{"formula": "Bi2Ba3O6", "sg": "P-1", "xc": "HSE06", "calculated band gap [eV]": 4.06}
{"formula": "CrTiC", "sg": "R3m", "case": "(11-20) surface, 7.4 Å film", "xc": "WC", "calculated band gap [eV]": 0.00}
{"formula": "RuSc5", "sg": "C2/m", "xc": "r²SCAN", "calculated band gap [eV]": 0.00}
{"formula": "W5Ag3", "sg": "Immm", "xc": "HSE06", "calculated band gap [eV]": 0.00}
{"formula": "Ca2CoPoO6", "sg": "P21/c", "xc": "HSE06", "calculated band gap [eV]": 1.51}
{"formula": "Pb2O3", "sg": "Pmn2_1", "xc": "HSE06", "calculated band gap [eV]": 0.91}
{"formula": "NbCs2I2Br4", "sg": "I4/mmm", "xc": "HSE06", "calculated band gap [eV]": 1.10}
{"formula": "NiCoCrO4", "sg": "P41", "xc": "HSE06", "calculated band gap [eV]": 3.17}
{"formula": "FeCo3B2", "sg": "Fmm2", "xc": "WC", "calculated band gap [eV]": 0.00}
{"formula": "AlCuTi2", "sg": "Pmmm", "xc": "r2SCAN+rVV10", "calculated band gap [eV]": 0.00}
{"formula": "Ca6N3IBr2", "sg": "P-3m1", "xc": "DD-RSH-CAM with spin-orbit coupling", "calculated band gap [eV]": 3.89}
{"formula": "ε-In2S3", "measured": "In2S3 (beta, tetragonal, I41/amd): band gap 2.0 eV (single crystal, optical absorption)", "xc": "HSEsol", "calculated band gap [eV]": 1.55}
{"formula": "PdNd2O4", "sg": "Cmce", "xc": "HSE06", "remark": "4f levels left out", "calculated band gap [eV]": 1.53}
{"formula": "Al2NP", "sg": "R3m", "case": "-4.5% biaxial strain in the (0001) plane, other dimensions held", "xc": "HSEsol", "calculated band gap [eV]": 0.00}
{"formula": "Mg2SrO3", "sg": "P-3m1", "xc": "r²SCAN", "calculated band gap [eV]": 3.83}
{"formula": "CdAu2SiSe4", "sg": "I-42m", "xc": "TASK", "calculated band gap [eV]": 0.41}